Y3RuSn3Ge2 [P-62m], under uniaxial strain of +0.75% in the [1-100] direction by PBEsol+DMFT → electronic heat capacity coefficient γ 11.214 mJ/(mol K²)
Ta5B6 [Cmmm] by r2SCAN → volume at 300 K 10.73 Å³/atom, density at 300 K 13.64 g/cm³, static bulk modulus 304 GPa, bulk modulus at 0 K 298 GPa, bulk modulus at 300 K 296 GPa, heat capacity at constant pressure at 300 K 201 J/(mol K) [measured: volume 10.61 Å³/atom (diffraction)]
Ti3O5 [Cmcm], double counting: following, bands: r2scan, kelvin: 600 by r²SCAN+DMFT at 600 K → magnetic ions' share of the states at the poorer edge of the gap by DMFT, taken as 0 if there is no gap or a wide band sets it 0.00 %, electronic heat capacity coefficient by DMFT 44.8 mJ/(mol K²)
Ca6In3Al [P2_1/m] by r2SCAN → energy above hull 52 meV/atom, cohesive energy 2.74 eV/atom, states at Fermi level 0.36 per eV per atom, unenhanced Sommerfeld coefficient 8.5 mJ/(mol K²), density 3.43 g/cm³
Lu5Au2Te2 [Cmce] by r²SCAN+rVV10 → energy above hull 0.0 meV/atom, cohesive energy 5.03 eV/atom, states at Fermi level 0.75 per eV per atom, unenhanced Sommerfeld coefficient 16.02 mJ/(mol K²), density 11.23 g/cm³, formation energy with spin-orbit coupling -1.099 eV/atom
GaAlP2 [P3m1] by PET-OMAD-S (machine-learned potential) → lowest optical phonon at the zone centre (negative if imaginary) 82.15 cm⁻¹, mean linear thermal expansion coefficient at 300 K 4.182 10⁻⁶/K, thermal expansion coefficient across the c axis at 300 K 5.402 10⁻⁶/K, thermal expansion coefficient along the c axis at 300 K 1.742 10⁻⁶/K, mean Grüneisen parameter at 300 K 0.573, heat capacity at constant pressure at 300 K 85.60 J/(mol K)
Ti11Co4Pd9 [Cmmm] by r2SCAN → energy above hull 43 meV/atom, cohesive energy 4.96 eV/atom, states at Fermi level 0.72 per eV per atom, unenhanced Sommerfeld coefficient 41.0 mJ/(mol K²), density 8.15 g/cm³
BaMo3Se3 [P6_3/m] by r2SCAN → isochoric heat capacity (50 K) 53.2 J/(mol K), isochoric heat capacity (100 K) 113.4 J/(mol K), isochoric heat capacity (200 K) 154.0 J/(mol K), isochoric heat capacity (298 K) 164.5 J/(mol K), isochoric heat capacity (600 K) 172.2 J/(mol K), isochoric heat capacity (1000 K) 173.6 J/(mol K)
Y4RuCu [C2/c] by r2SCAN → energy above hull 51 meV/atom, cohesive energy 4.67 eV/atom, states at Fermi level 0.84 per eV per atom, unenhanced Sommerfeld coefficient 11.94 mJ/(mol K²), density 5.66 g/cm³
Sr2Pd3Bi2 [C2/m] by r²SCAN+rVV10 → energy above hull 95 meV/atom, cohesive energy 3.84 eV/atom, states at Fermi level 0.44 per eV per atom, unenhanced Sommerfeld coefficient 7.28 mJ/(mol K²), density 8.85 g/cm³, formation energy with spin-orbit coupling -0.624 eV/atom
Y2CuSe [Cmcm] by r2SCAN → energy above hull 13 meV/atom, cohesive energy 4.81 eV/atom, states at Fermi level 0.52 per eV per atom, unenhanced Sommerfeld coefficient 4.88 mJ/(mol K²), density 5.78 g/cm³
La2YAs3 [P-3m1] by r²SCAN+rVV10 → energy above hull 12 meV/atom, cohesive energy 5.48 eV/atom, states at Fermi level 0.05 per eV per atom, unenhanced Sommerfeld coefficient 0.66 mJ/(mol K²), density 5.90 g/cm³
AlHTe [P2_1/c] by PET-MAD, harmonic, on a structure that the potential relaxed and DFT didn't → ratio of the lowest phonon gap's upper edge to its lower (1 if there is no gap) by a learned potential 1.44, zero-point energy by a learned potential 88.2 meV per atom, vibrational entropy at 298 K by a learned potential 72.9 J/(mol K)
Ag2CuNpO6 [C2/m] by r²SCAN+U → energy above hull 78 meV/atom, states at Fermi level 0.27 per eV per atom, unenhanced Sommerfeld coefficient 6.3 mJ/(mol K²), density 7.70 g/cm³, formation energy with spin-orbit coupling -1.451 eV/atom
Cu2Mg(PO4)2 [P1] by r2SCAN → vibrational entropy (50 K) 12 J/(mol K), vibrational entropy (100 K) 48 J/(mol K), vibrational entropy (200 K) 133 J/(mol K), vibrational entropy (298 K) 209 J/(mol K), vibrational entropy (600 K) 385 J/(mol K), vibrational entropy (1000 K) 537 J/(mol K)
Sc2CrC2 [C2/m] by r2SCAN → energy above hull 67 meV/atom, cohesive energy 5.80 eV/atom, states at Fermi level 0.38 per eV per atom, unenhanced Sommerfeld coefficient 4.45 mJ/(mol K²), density 4.07 g/cm³
Ba2In2SnBi4 [C2/m] by r²SCAN+rVV10 → energy above hull 43 meV/atom, cohesive energy 3.13 eV/atom, states at Fermi level 0.41 per eV per atom, unenhanced Sommerfeld coefficient 8.64 mJ/(mol K²), density 7.87 g/cm³, formation energy with spin-orbit coupling -0.522 eV/atom
NaHSO4·H2O [Cc] by r2SCAN → isochoric heat capacity (50 K) 33 J/(mol K), isochoric heat capacity (100 K) 69 J/(mol K), isochoric heat capacity (200 K) 111 J/(mol K), isochoric heat capacity (298 K) 140 J/(mol K), isochoric heat capacity (600 K) 188 J/(mol K), isochoric heat capacity (1000 K) 213 J/(mol K)
TlCrOsO6 [P312] by r2SCAN → energy above hull 94 meV/atom, cohesive energy 4.78 eV/atom, states at Fermi level 0.33 per eV per atom, unenhanced Sommerfeld coefficient 6.93 mJ/(mol K²), density 8.40 g/cm³, formation energy with spin-orbit coupling -1.353 eV/atom
Ru3Sn7 [Im-3m] by r2SCAN → energy above hull 0.0 meV/atom, cohesive energy 4.34 eV/atom, states at Fermi level 0.42 per eV per atom, unenhanced Sommerfeld coefficient 9.9 mJ/(mol K²), density 9.08 g/cm³, formation energy with spin-orbit coupling -0.162 eV/atom
Y2Zn [Pnma] by r2SCAN → energy above hull 0.0 meV/atom, cohesive energy 3.51 eV/atom, states at Fermi level 0.32 per eV per atom, unenhanced Sommerfeld coefficient 2.25 mJ/(mol K²), density 5.20 g/cm³
LaPd3Bi3 [P6_3/m] by r²SCAN+rVV10 → energy above hull 82 meV/atom, cohesive energy 4.16 eV/atom, states at Fermi level 0.64 per eV per atom, unenhanced Sommerfeld coefficient 10.57 mJ/(mol K²), density 10.58 g/cm³, formation energy with spin-orbit coupling -0.529 eV/atom
Ba3GaS4Cl [Pnma] by r²SCAN+rVV10 → vibrational entropy (50 K) 48.6 J/(mol K), vibrational entropy (100 K) 132.3 J/(mol K), vibrational entropy (200 K) 254.7 J/(mol K), vibrational entropy (298 K) 335.7 J/(mol K), vibrational entropy (600 K) 487.8 J/(mol K), vibrational entropy (1000 K) 601.2 J/(mol K)
SrRu2GeAs [I4mm], (001) biaxial strain, ε = +1% by PBEsol+DMFT → electronic heat capacity coefficient γ 6.130 mJ/(mol K²)
Co2PdSi2(100) [P4/mbm], 6.6 Å thick film by PBEsol+DMFT → electronic heat capacity coefficient γ 18.520 mJ/(mol K²)
hexagonal Pd2Ge [P-62m] by r²SCAN, harmonic → ratio of the lowest phonon gap's upper edge to its lower (1 if there is no gap) by r2SCAN 1.1, zero-point energy by r2SCAN 25.9 meV per atom, vibrational entropy at 298 K by r2SCAN 114.9 J/(mol K)
Ba2MnHfO6 [Fm-3m] by r²SCAN+U → isochoric heat capacity (50 K) 32 J/(mol K), isochoric heat capacity (100 K) 89 J/(mol K), isochoric heat capacity (200 K) 166 J/(mol K), isochoric heat capacity (298 K) 202 J/(mol K), isochoric heat capacity (600 K) 235 J/(mol K), isochoric heat capacity (1000 K) 244 J/(mol K)
La2Ag3In5 [Cmc21] by r2SCAN → energy above hull 9 meV/atom, cohesive energy 3.29 eV/atom, states at Fermi level 0.41 per eV per atom, unenhanced Sommerfeld coefficient 9.6 mJ/(mol K²), density 7.99 g/cm³
V2CO [Cmcm] by PBEsol+DMFT → electronic heat capacity coefficient γ 5.948 mJ/(mol K²)
La2CuSi3 [Fmmm] by r2SCAN → energy above hull 0.0 meV/atom, cohesive energy 5.10 eV/atom, states at Fermi level 0.31 per eV per atom, unenhanced Sommerfeld coefficient 4.38 mJ/(mol K²), density 5.49 g/cm³
V3Ir5 [Cmmm] by r2SCAN → energy above hull 43 meV/atom, cohesive energy 6.74 eV/atom, states at Fermi level 0.56 per eV per atom, unenhanced Sommerfeld coefficient 10.48 mJ/(mol K²), density 16.75 g/cm³, formation energy with spin-orbit coupling -0.536 eV/atom
MgNbCo4Ga2 [P4/mmm] by PBEsol+DMFT → electronic heat capacity coefficient γ 32.296 mJ/(mol K²)